Calculated properties

When cubic Pd6AuBi (space group #225) is calculated with DFT-r2SCAN, the formation energy is -0.18 eV per atom.
When EuCu2Te2 (space group P-3m1) (face: (0 0 1)) is calculated with r2SCAN+rVV10, with faces that PET-OMat relaxed and DFT didn't, the formation energy of a 5 nm particle, from slabs that a learned potential alone relaxed is -0.722 eV per atom.
We ran r2SCAN with independent particles and HSE06's gap, where absorption reaches 1 per μm on orthorhombic InBF4 (space group #62) and found that its photon energy at which absorption reaches 1 per μm is 5.51 eV.
We ran DFT-r2SCAN on tetragonal CaNi2Si4 (space group #139) and found that its density is 3.57 g/cm³, its cohesive energy is 4.55 eV/atom and its states at Fermi level is 0.46 per eV per atom.
We ran anisotropic Eliashberg theory in r2SCAN on orthorhombic Ag3Ga (space group #59) and found that its superconducting temperature by anisotropic Eliashberg theory in r2SCAN is 0.7 K.
When trigonal ZrTa2C3 (space group #164) is calculated with PET-OMAD-S (machine-learned potential), the volume is 11.4 Å³ per atom.
We ran SevenNet-l3i5 (machine-learned potential) on rhombohedral Ir3Sn2S2 (space group #166) and found that its lowest optical phonon at the zone centre (negative if imaginary) is -53.29 cm⁻¹.
We ran a constant relaxation time in r2SCAN with spin-orbit coupling on rhombohedral Li4ThGe2 (space group #166) (temperature: 300, doping: 20) and found that its Seebeck coefficient with 10²⁰ electrons per cm³ at 300 K from the bands alone is -10 μV/K and its Seebeck coefficient with 10²⁰ holes per cm³ at 300 K from the bands alone is -4 μV/K.
We ran VASP (PBEsol) on titanium-doped WSe2 with a dopant concentration of 10^18 cm⁻³, grown at 1100 °C and anion share 0.1 and found that its acceptor level is 0.195 eV, its log10 of the solubility per cm³ is 19.67 and its supersaturation is -0.564 eV.
We ran DFT-PBE on orthorhombic Ba2YInTe5 (space group #36) and found that its volume is 37.3 Å³ per atom. Measurements on it find a volume of 35.49 Å³/atom (153 K, diffraction).
When hexagonal MnOsAs (space group #189) is calculated with DFT-r2SCAN, the root-mean-square Fermi velocity is 4.45 10⁵ m/s and the excess of the majority spin's squared plasma frequency over the minority's is -5.4 eV².
We ran PBE+D3(BJ) on cubic BAs (space group #216) (uniaxially strained by +4.5% along [111], zero transverse strain) and found that its hole mass (harmonic mean over directions) is 0.242 m_e, its energy relative to the unstrained cell is 27.02 meV/atom and its uniaxial stress, positive in tension is 13.60 GPa.